DFT results

| Formula | Symmetry | Method | Bulk modulus K [GPa] | lab value |
|---|---|---|---|---|
| Ba2Zn3F10 | C2/m, monoclinic | DFT-r2SCAN | 76 | - |
| CoPd2Si6 | P-3m1, trigonal | DFT-PBEsol | 156 | - |
| Ti2N2S | P-3m1, trigonal | DFT-PBEsol | 182 | - |
| δ-Ni2Al3 | P-3m1, trigonal | DFT-r2SCAN | 146 | - |
| ScTiNi | Pnma, orthorhombic | DFT-r2SCAN | 113 | - |
| BiSe2 | C2/m, monoclinic | r²SCAN+rVV10 | 32 | - |
| Pt2GeSi | P2_1/m, monoclinic | DFT-r2SCAN | 169 | - |
| Cs3Au2Br | Immm, orthorhombic | DFT-PBEsol | 11 | - |
| V4Cr3Co | Pmmm, orthorhombic | DFT-r2SCAN | 135 | - |
| LaPtGe | I4_1md, tetragonal | DFT-r2SCAN | 109 | bulk modulus = 144 GPa (tetragonal, non-centrosymmetric ordered alpha-ThSi2 type, 300 K, high-pressure synchrotron powder XRD) |
| Y2SiO4S | Pbcm, orthorhombic | DFT-r2SCAN | 98 | - |
| GaAl3O6 | P-1 | DFT-r2SCAN | 199 | - |
| Zr3Cu2AuAl3 | P-62m, hexagonal | DFT-PBEsol | 136 | - |
| In2TeO6 | P321, trigonal | r²SCAN+rVV10 | 170 | - |
| thortveitite-type Cd2As2O7 | C2/m, monoclinic | DFT-r2SCAN | 105 | - |
| KSmP2S6 | P2_1, monoclinic | DFT-r2SCAN | 22 | - |